Simulation summary

r²SCAN+DMFT at 600 K with J = 1 eV and a fixed double counting, paramagnetic gives Ta7MnC8 (Fm-3m) (j: 1.0, double counting: fixed, bands: r2scan, kelvin: 600) a paramagnet's gap by DMFT of 0.0 eV, a paramagnet's largest lasting local moment along one axis by DMFT of 3.11 μB and a largest instantaneous local moment along one axis by DMFT of 3.45 μB.

r2SCAN predicts that La3Mg11 (Immm) has a plasma frequency of 2.46 eV, a rms Fermi velocity of 3.22 ×10⁵ m/s, a resistivity times mean free path of 28.9 ×10⁻¹⁶ Ω m², a lowest plasma frequency of 2.09 eV, a highest plasma frequency of 2.65 eV and a resistivity times mean free path along best axis of 24.9 ×10⁻¹⁶ Ω m².

r2SCAN gives CaAlSi2 (Pnma) a formation energy of -0.3 eV/atom.

r²SCAN+U gives starovaite (KCu5V3O13) an energy above hull of 3 meV/atom and a density of 4.50 g/cm³.

r²SCAN+rVV10 predicts that P-4m2 InGaP2(100) [zincblende (110)] on Fm-3m Rb2Se(111), fit 3 has a work of separation of 0.304 J/m², a shortest distance across of 2.66 Å and an interface dipole of 2.10 eV.

r²SCAN+U predicts that Cr2(PO4)Br (P2_1/c) has an electron mass (along b) of 20 m_e and an electron mass (along a) of 26 m_e.

r²SCAN+rVV10 gives CaY6Se8 (Fm-3m) an interband ε2 (3 eV) of 0.33 and an interband ε2 (5 eV) of 7.0.

r2SCAN predicts that 3R-MoSeS has a refractive indices for light polarised (across c) of 3.949 and a refractive indices for light polarised (along c) of 2.547.

r2SCAN predicts that Ta2Cr3B4 (P2_1/c) (remark: metallic, and in good metals electrons carry most of the heat) has a bulk over shear modulus of 1.37, a longitudinal sound speed of 7.62 km/s, a transverse sound speed of 4.64 km/s, a mean sound speed of 5.12 km/s, a Debye temperature of 711 K and a minimum lattice thermal conductivity of 2.0 W/(m K).

r²SCAN+rVV10 gives Ga2TeS2 (I4_1md) a bulk modulus of 33 GPa.

r²SCAN shifted to the HSE06 gap predicts that CaPtIrO6 (P-31c) has a theoretical onset above band gap of 0.27 eV, an onset of direct absorption at 10 per μm of 1.80 eV, a direct absorption at 589 nm of 65 per μm and an efficiency of an ideal solar cell 0.5 μm thick by direct absorption of 23.6 %.

r²SCAN+rVV10 predicts that Ba2MgP2 (Cmc21) has a highest phonon frequency of 335 cm-1, a highest longitudinal phonon frequency at gamma of 335 cm-1, a mean phonon frequency of 163 cm-1, a Debye temperature of the mean phonon frequency of 313 K, a widest phonon gap of 27 cm-1 and a zero point energy of 30.3 meV/atom.

r2SCAN predicts that Mn3Ge (Pm-3n) has an elastic constant (C11) of 198 GPa, an elastic constant (C12) of 19.1 GPa and an elastic constant (C44) of 50.9 GPa.

r2SCAN predicts that a Zr2Si contact on Si(100), with Ca segregation has an interface energy of 0.47 J/m².

r²SCAN+U predicts that KV4O10 (Cmcm) has a wavelength (dip in reflectance) of 670 nm and a reflectance (dip in reflectance) of 12 %.

DD-RSH-CAM predicts that lithium incorporated on the zinc sublattice in clinopyroxene ZnSiO3 (on the 4e position, fractional coordinates 0, 0.77, 0.25) (remark: further charges may be stable) has a transition level above valence band (0/-1) of 2.66 eV and a transition level below conduction band (0/-1) of 5.16 eV.

r2SCAN gives Ta2Pd8Ga (Immm) a states at the Fermi level of 0.33 per eV per atom.

r²SCAN+rVV10 shifted to the HSE06 gap gives C8H10FNO4 (C2) a refractive index at 589 nm (at 32° from c) of 1.58, a refractive index at 589 nm (along b) of 1.64 and a refractive index at 589 nm (at 38° from a) of 1.65.

r²SCAN with HSE06 band edges gives niobium incorporated on the molybdenum sublattice in scheelite-type BaMoO4 (I4_1/a) a zero phonon line (electron capture at charge 0) of 3.77 eV, a relaxation energy (electron capture at charge 0) of 1.01 eV, a mean phonon energy (electron capture at charge 0) of 57 meV, a lower bound on the Huang Rhys factor (electron capture at charge 0) of 17.7, a classical barrier to nonradiative capture (electron capture at charge 0) of 1.87 eV and an emission peak if radiative (electron capture at charge 0) of 2.75 eV.

r²SCAN+rVV10 gives Rb3TlNp2Se6 (C2/m) a hole mass (along c) of 1.0 m_e, a hole mass (along b) of 1.5 m_e and a hole mass (normal to the bc plane) of 31 m_e.

HSE06 predicts that Al2O3 (P1) has a theoretical band gap of 6.1 eV. In the lab, Al2O3 (phase not stated) shows a band gap of 8.7 eV.

r2SCAN predicts that perovskite KCuF3 (I4/mcm) has a volume of 13 Å³/atom. Experiment gives it a volume of 13.48 Å³/atom (diffraction).

r2SCAN predicts that AgInMo2O8 (P-3m1) has a distance to the next valence band of 0.00 eV.

Eliashberg theory (on r²SCAN's linear response, with PBEsol's spin-orbit correction) predicts that RbPt4Sn12 (Im-3) has a product of λ and the phonons' mean square energy in r2SCAN, with any correction for spin-orbit coupling of 64 meV² and a logarithmic mean energy of the phonons that couple in r2SCAN, with any correction for spin-orbit coupling of 8.8 meV.